## Li2MnP2 (P-3m1)
DFT (r2SCAN) results
energy of formation: -0.5 eV/atom

## LuAgTe2 (P2/m)
r2SCAN+rVV10 results
density: 7.38 g/cm³
energy above competing phases: 33 meV/atom
cohesive energy: 4.13 eV/atom
experimental value: LuAgTe2 (trigonal, CuScS2 type, P3m1): density = 8.06 g/cm³ (X-ray)

## TiSnO3Te (R-3)
DFT (r2SCAN) results
energy of formation: -2.0 eV/atom

## CuAuSe$_{4}$ (P2$_{1}$/m)
DFT (r2SCAN) results
volume: 23 Å³/atom
experimental value: volume = 21.67 Å³/atom (diffraction)

## CaMgGeO$_{4}$ olivine
DFT (r2SCAN) results
electronic permittivity: 2.98

## BaVRuH$_{6}$ (Fdd2)
DFT (r2SCAN) results
spin polarisation of a current along its best direction: 0.0 %
largest altermagnetic splitting: 0.00 eV
mean altermagnetic splitting: 0.000 eV
lead of the best altermagnetic order over the best other: -9.6 meV per magnetic atom

## Mg3SbAs (P21/m)
r2SCAN+rVV10 results
net moment: 0.0 μB/atom

## stishovite (SiO$_{2}$) (P4$_{2}$/mnm), +2% [110] uniaxial strain
DFT (PBEsol) results
energy relative to the unstrained cell: 5.077 meV/atom
uniaxial stress, positive in tension: 10.16 GPa

## YMgPtIn$_{4}$ (P4/mmm)
DFT (r2SCAN) results
density: 7.93 g/cm³
cohesive energy: 3.58 eV/atom
states at Fermi level: 0.31 per eV per atom

## BaSrPb (F-43m)
hybrid DFT (HSE06) results
calculated least direct gap: 0.67 eV

## CrMnB8 (P21212)
DFT (PBE) results
energy of formation: -0.3 eV/atom

## IrCuAl$_{3}$ (P3m1)
DFT (PBE) results
volume: 16 Å³/atom

## TaNbSi (P3m1)
DFT (r2SCAN) results
remark: without LO-TO splitting
top optical phonon: 428 cm-1

## WO$_{2}$(TeO$_{3}$) (C2)
r2SCAN+D4 results
energy of formation: -1.8 eV/atom

## NiFe2TiO6 (R3)
r2SCAN+U results
largest atomic moment: 3.95 μB
magnetisation: 0.23 T
lead of parallel spins over the best other order: -124 meV per magnetic atom

## ScTaO$_{4}$ (Cmmm)
DFT (PBEsol) results
mean electronic relative permittivity: 5.354
long-wavelength refractive index (mean over directions): 2.314